[HSE12s] IrCuO4 (space group Cmmm): highest spin magnetic moment among all atomic sites = 0.861 μ_B
[optPBE-vdW] TiVCl6 (space group C2/m): highest spin magnetic moment among all atomic sites = 2.174 μ_B
[HSE06] ZrVTe4, bromine atom occupying a tellurium lattice site (next to 1 V and 2 Zr) in a sheet, 1 in 24: highest spin magnetic moment among all atomic sites = 2.011 μ_B
[r2SCAN+D3(BJ)-ATM] GeCu2O4 (space group Fddd): highest spin magnetic moment among all atomic sites = 0.686 μ_B; vs experimental value: GeCu2O4 (I41/amd): ordered moment 0.89 μB (for Cu, 2 K, neutron powder diffraction)
[HSE06] Fe2I5Br (space group Cm), on the lattice of Ir2I5Br: highest spin magnetic moment among all atomic sites = 3.980 μ_B
[Hartree-Fock] MgVSe2 (space group C2/m): highest spin magnetic moment among all atomic sites = 2.773 μ_B
[LAK] LiFeO3 (space group R-3): highest spin magnetic moment among all atomic sites = 2.608 μ_B
[r2SCAN+rVV10] SrCu2F6 (space group P-31m), on the lattice of SrNi2F6: highest spin magnetic moment among all atomic sites = 0.785 μ_B